r²SCAN gives CsSrAsO3 [P213, No. 198] an incompressibility of 35 GPa. r²SCAN+U predicts that ilmenite-type ZnMnO3 (at 600 kelvin) has a cubic-to-harmonic force ratio in percent at classical thermal displacements of 19, a percentage contribution of four-phonon processes to the scattering of heat-carrying phonons of 20 and a percentage contribution of tunneling to thermal conductivity of 10. GGA-PBEsol predicts that Y2CoNi4Si3 [P-4m2, No. 115] ([100] axis strained uniaxially by +2%) has a density of states within about 0.2 eV of the Fermi energy of 0.822 states/eV per atom, a spin polarization near E_F of -20.67 %, a maximum local spin moment of 1.525 Bohr magnetons, a strain energy of 2.844 meV atom⁻¹ and a stress along the uniaxial loading direction (positive for tension) of 3.199 GPa. HSE predicts that AlB2O4(OH) [P21/c, No. 14] has a calculated E_g of 8.28 eV. r²SCAN gives TaFeSi [P21/m, No. 11] a calculated E_g of 0.00 eV. PET-OMat-S (machine-learned potential) gives a neutral vacancy on the Pt sublattice (site 4 of 4) in Ca2MgPt7P3 [I-4m2, No. 119] (pure-element reservoirs, 26-atom supercell) a formation energy E_f of 1.49 eV. RPBE gives tetragonal ZrOS [P4/nmm] (compare: structure) a RPBE equilibrium volume of 14.17 A^3/atom and a RPBE formation energy of -2.294 eV atom⁻¹. As measured, ZrOS (P213) has a volume of 15.40 Å³/atom (diffraction). r²SCAN+rVV10 with HSE06 band edges gives an I dopant on a Te site in 3R-molybdenum ditelluride [R3m, No. 160] (3a site at (0, 0, 0.42)) (remark: further charges may be stable) a number of unpaired spins in charge state +1 of 0.00 and a number of unpaired spins in charge state 0 of 1. r²SCAN+rVV10 gives yttrium monocarbide [C2/m, No. 12] (remark: the magnetic order is undecided) a maximum local magnetic moment of 0.03 Bohr magnetons, a saturation magnetization of 0.02 T and a Fermi-level spin polarization magnitude of 25 %. HISS gives the (001) face of TiNb10 [C2/m, No. 12] (6.2 Å thick layer) a density of states within about 0.2 eV of the Fermi energy of 0.861 states/eV per atom. r²SCAN gives HfMnGa2 [P4/mmm, No. 123] a Mn NQCC (absolute value) of 54.6 MHz, a highest nuclear quadrupole resonance frequency of manganese of 16.4 MHz, an EFG tensor eigenvalue V_zz for Ga of 7.69 ×10²¹ V/m², a η_Q(Ga) of 0.88, a Ga NQCC (absolute value) of 31.8 MHz and a highest nuclear quadrupole resonance frequency of gallium of 17.8 MHz. r²SCAN gives Ta3N5 [Cmcm] an optical permittivity ε_opt of 9.44, a lattice contribution to the permittivity ε_latt of 33.2, an index of refraction (n) of 3.07, a birefringence of 0.088, a reflectivity below the band gap of 0.259 and an electronic polarisability of 18.0 Å³ per formula unit.